Simulation summary

At the r²SCAN level, orthorhombic BaAlH5 in #33 shows an average on-site force constant of Ba of 69 N/m, an average on-site force constant of Al of 241 N/m and an average on-site force constant of H of 69 N/m.
According to r²SCAN, tetragonal Sr2Rh4Ga3Sn in #115 has an orbital-resolved DOS at EF for Sr 4d (eV⁻¹ per Sr atom) of 0.34, an orbital-resolved DOS at EF for Rh 4d (eV⁻¹ per Rh atom) of 0.47, an orbital-resolved DOS at EF for Ga 4s (eV⁻¹ per Ga atom) of 0.065, an orbital-resolved DOS at EF for Ga 4p (eV⁻¹ per Ga atom) of 0.45, an orbital-resolved DOS at EF for Sn 5s (eV⁻¹ per Sn atom) of 0.066 and an orbital-resolved DOS at EF for Sn 5p (eV⁻¹ per Sn atom) of 0.47.
At the r²SCAN level, SrAg3F12 in R-3c shows an orbital-resolved DOS at EF for Ag 4d (eV⁻¹ per Ag atom) of 0.57, an orbital-resolved DOS at EF for Sr 4d (eV⁻¹ per Sr atom) of 0.008 and an orbital-resolved DOS at EF for F 2p (eV⁻¹ per F atom) of 0.61.
At the r²SCAN level, hexagonal Sc2Co3Zn in #194 shows a scandium electric field gradient (Vzz) of -0.88 ×10²¹ V/m², an asymmetry parameter η of the Sc EFG tensor of 0.00, a magnitude of the Sc quadrupole coupling constant of 4.70 MHz, a highest zero-field quadrupole resonance frequency of the Sc nuclei of 1.01 MHz, a cobalt electric field gradient (Vzz) of 0.96 ×10²¹ V/m² and an asymmetry parameter η of the Co EFG tensor of 0.22.
According to r²SCAN+U+rVV10, trigonal CsNiIrBr6 in #149 has an absolute local spin moment on Ni including SOC of 1.63 Bohr magnetons and a net spin magnetisation including spin-orbit coupling of 2.00 μB per formula unit.
At the r²SCAN level, rhombohedral LaAgAl2 in #166 shows a modulus of elasticity in shear of 35.9 GPa, a modulus of elasticity of 93.3 GPa, a Poisson's ratio (μ) of 0.30, a mass density of 5.88 g/cc, a hydrostatic bulk modulus of 77.5 GPa and a universal elastic anisotropy index of 0.47.
According to r²SCAN, monoclinic Ba2YAg5S6 in #12 has a b-axis electron effective mass of 0.35 m_e, an electron effective mass me* at 20° from a of 0.58 m_e and an electron effective mass at 20° from c* of 1.7 m_e.
According to r²SCAN+rVV10, a-SiC0.163 (2.312 g/cm3) (remark: a learned potential made the glass) has a modulus of elasticity of 127.114 GPa, an avg. bond length of 2.259 Å, a formation energy per atom (E_form) of 0.285 eV per atom and a P of -3.950 GPa.
According to r²SCAN, rhombohedral YRu3Te3O18 in #155 has a mean atomic volume of 13.6 Å3/atom.
According to r²SCAN, monoclinic ordered Ba0.75Sr0.25 in #10 has an orbital-resolved DOS at EF for Ba 5d (eV⁻¹ per Ba atom) of 0.76 and an orbital-resolved DOS at EF for Sr 4d (eV⁻¹ per Sr atom) of 0.59.
At the r²SCAN+U level, orthorhombic CsBaVF6 in #74 shows a hole effective mass along c of 29 m_e, a m*h,a of 45 m_e and a b-axis hole effective mass of 49 m_e.
According to PBEsol, rhombohedral Cd4MgSeTe4 in #160 (remark: without LO-TO splitting) has a top zone-centre optical mode of 266 cm^-1.
According to DD-RSH-CAM, Li replacing Zn in monoclinic ZnTi(BO3)2 in #14 (remark: further charges may be stable) has a trap level Et − Ev (−1/0) of 1.80 eV and a trap depth Ec − Et (−1/0) of 4.16 eV.
According to r²SCAN, Al/Ca site exchange in sodalite-type Ca4Al6O13 (charge: 0) has an energy cost of swapping two nearby atoms of 3.09 eV.
According to r²SCAN, rhombohedral Sc4Ni2Rh in #166 has an orbital-resolved DOS at EF for Sc 3d (eV⁻¹ per Sc atom) of 0.43, an orbital-resolved DOS at EF for Ni 3d (eV⁻¹ per Ni atom) of 0.26 and an orbital-resolved DOS at EF for Rh 4d (eV⁻¹ per Rh atom) of 0.10.
In experiments on ZnIn2S4 ((III)a layered polytype, R3m), the density is 4.42 g/cm³. In experiments on ZnIn2S4 (hexagonal, P63mc), the band gap is 2.4 eV (powder, UV-vis diffuse reflectance). According to HSE06+D3, hexagonal ZnIn2S4 in #164 has a computed Eg (direct) of 1.12 eV, a mass density of 4.50 g/cc and an energy relative to the most stable decomposition products of 92 meV/atom.
In experiments on Nb (Im-3m), the volume is 18.07 Å³/atom (diffraction). At the r²SCAN level, rhombohedral Nb in #166 shows a mean atomic volume of 18.0 Å3/atom.
According to r²SCAN+rVV10, C16H14Ag2CuN6 in C2/c has a shortest C–H distance of 1.08 Å, a shortest C–N distance of 1.16 Å, a nearest-neighbour spacing d(C–C) of 1.38 Å, a shortest Cu–N distance of 1.95 Å and a shortest Ag–C distance of 2.03 Å.
At the r²SCAN level, monoclinic PdAg in #12 shows a mean atomic volume of 16.0 Å3/atom.
At the r²SCAN level, orthorhombic ScFeRu in #74 shows a free-carrier plasma frequency of 3.81 eV, a root-mean-square Fermi velocity of 3.71 ×10⁵ m/s, a ρ0λ product of 14.0 ×10⁻¹⁶ Ω m², a ħω_p,min of 3.30 eV, a maximum plasma frequency of 4.60 eV and a product of bulk resistivity and mean free path (ρ0λ) along the optimal axis of 10.9 ×10⁻¹⁶ Ω m².
At the r²SCAN+rVV10 level, cubic CdTe(110) on a cubic RuGe(110) substrate shows a W_sep of 1.41 J m⁻², a shortest film–substrate distance of 2.69 Å and a dipole-induced potential shift at the interface of -0.71 eV.
According to r²SCAN+rVV10, monoclinic NaTe6 in #15 has a nearest-neighbour spacing d(Te–Te) of 2.83 Å and a shortest Na–Te distance of 3.39 Å.
At the r²SCAN+rVV10 with HSE06 band edges level, O replacing P in orthorhombic Sr3P4 in #43 (16b (0.09, 0.17, 0.99)) (remark: further charges may be stable) shows a trap level Et − Ev (−1/+1) of 0.70 eV and a trap depth Ec − Et (−1/+1) of 0.79 eV.
At the the study of adsorption in HSE06+D4 (starting from r²SCAN+rVV10's structures) level, a (102)-oriented tetragonal ZnBe3Te4 surface in #121 (slab: large) shows an energy of adsorption of CO from the D4-corrected HSE06 hybrid functional of -0.90 eV.
According to HSE06, Bi6O8S in R-3 has a high-frequency relative permittivity of 5.86, a refr. index of 2.42, a linear birefringence of 0.022, a reflectivity below the band gap of 0.173 and an αel of 41.4 Å³ per formula unit.
According to HSE06, monoclinic KRhF4 in #15 has a computed band gap of 3.20 eV.
According to r²SCAN+rVV10, P63/mmc Ti2GaN(0001) on P63/mmc Ru(0001) has a W_sep of 5.76 J m⁻², a shortest film–substrate distance of 2.45 Å and an interfacial contact potential of -0.217 eV.
According to HSE06, rhombohedral NaZnSc(SO4)3 in #161 has a computed Eg (direct) of 6.46 eV and a computed band-gap energy (incl. SOC) of 6.46 eV.
According to r²SCAN, trigonal Ba3YPt2O9 in #164 has a total magnetic moment per atom of 0.07 Bohr magnetons per atom.
According to HSE06 with spin–orbit coupling, electrons in Ge3Si13 in P1 has a S at carrier concentration 1e+18 cm⁻³ and T = 600 K of -592 μV/K, a S at carrier concentration 1e+19 cm⁻³ and T = 600 K of -395 μV/K, a S at carrier concentration 1e+20 cm⁻³ and T = 600 K of -207 μV/K and a S at carrier concentration 1e+21 cm⁻³ and T = 600 K of -74 μV/K.
According to r²SCAN+U, cubic LaCr3Ti4O12 in #204 has a bare Drude plasma energy of 1.40 eV, a lowest bulk plasmon energy of 12.42 eV, an αs (opaque sample) of 82 %, a T_lum (film thickness 10 nm) of 73 % and an absorptive part ε2 of the interband dielectric function averaged from 800 to 2500 nm of 2.3.
According to r²SCAN, hexagonal Sr2Ag3In6 in #189 has a C_abs/V of a small sphere in water (400–700 nm) of 15 μm²/μm³ and a C_abs/V of a small sphere in water (700–1350 nm) of 4.3 μm²/μm³.